MgCoO3 [Cmcm]; r2SCAN; magnetic moment 0.2 μB/atom
MoO3 [P21/c]; HSE06; magnetic moment 0.0 μB/atom
Ir13Co5Mn2 [P3m1]; r2SCAN (remark: the magnetic order is undecided); magnetic moment 0.6 μB/atom
ULa2Rb3Te6 [C2/m]; r2SCAN+rVV10; magnetic moment 0.2 μB/atom
WVSe4 [P-6m2]; r2SCAN+rVV10; magnetic moment 0.2 μB/atom
BeLi2I4 [I-4]; r2SCAN+rVV10; magnetic moment 0.0 μB/atom
CuSc6P2 [P-62m]; HSE06; magnetic moment 0.6 μB/atom
Co2ScC [P6222]; r2SCAN; magnetic moment 0.1 μB/atom
CuUGe [P-6m2], (11-20) slab, 4.1 Å film; r2SCAN; magnetic moment 1.0 μB/atom
Pt2PdNi4 [R3m], (11-20) surface, 4.0 Å film; r2SCAN+rVV10; magnetic moment 0.8 μB/atom
In2GeSe [I-42d]; HSE06; magnetic moment 0.0 μB/atom
PuSb [Fm-3m], +2.25% biaxial strain in the (001) plane, other dimensions held; HSE06; magnetic moment 2.5 μB/atom; vs experiment: unstrained PuSb (Fm-3m): saturation moment per atom 0.335 μB (magnetization along the easy [100] axis)
Ti4GeN2 [Cmcm]; r2SCAN; magnetic moment 0.0 μB/atom
LiLaGe [P63mc]; r2SCAN; magnetic moment 0.0 μB/atom
SbAsS3 [P21/c]; r2SCAN+rVV10; magnetic moment 0.0 μB/atom
VWTa2Te8 [P3m1], -0.8% biaxial strain in the (0001) plane; r2SCAN+rVV10 (remark: doubtful); magnetic moment 0.1 μB/atom
Co7W [Fm-3m]; r2SCAN; magnetic moment 1.1 μB/atom
Ta3C [C2/m]; r2SCAN; magnetic moment 0.0 μB/atom
UMoO6 [P21/c]; r2SCAN; magnetic moment 0.0 μB/atom
Ni7Fe [Fm-3m]; PBEsol; magnetic moment 0.9 μB/atom
Mn2O3 [C2/c]; r2SCAN+U; magnetic moment 0.0 μB/atom
Ac2CeN3 [Cmc21]; r2SCAN; magnetic moment 0.0 μB/atom
EuNiAs2 [Cmcm]; r2SCAN; magnetic moment 0.0 μB/atom
HgLaRb2F8 [P-1]; r2SCAN; magnetic moment 0.1 μB/atom
Rh2Ti3Se7S [Cm]; r2SCAN; magnetic moment 0.0 μB/atom
Ba5YO6 [C2/m]; r2SCAN; magnetic moment 0.0 μB/atom
Ru2MgO8 [P1]; r2SCAN+rVV10; magnetic moment 0.2 μB/atom
NbCs2F6 [Cmcm]; r2SCAN; magnetic moment 0.1 μB/atom
Sc2MnO4 [Fd-3m]; r2SCAN+U; magnetic moment 0.0 μB/atom
A15 Nb3Ge [Pm-3n]; r2SCAN0; magnetic moment 0.2 μB/atom
Zn2Mn4CN [P-3m1]; r2SCAN; magnetic moment 0.0 μB/atom
V4Cr3 [R-3m]; r2SCAN; magnetic moment 0.0 μB/atom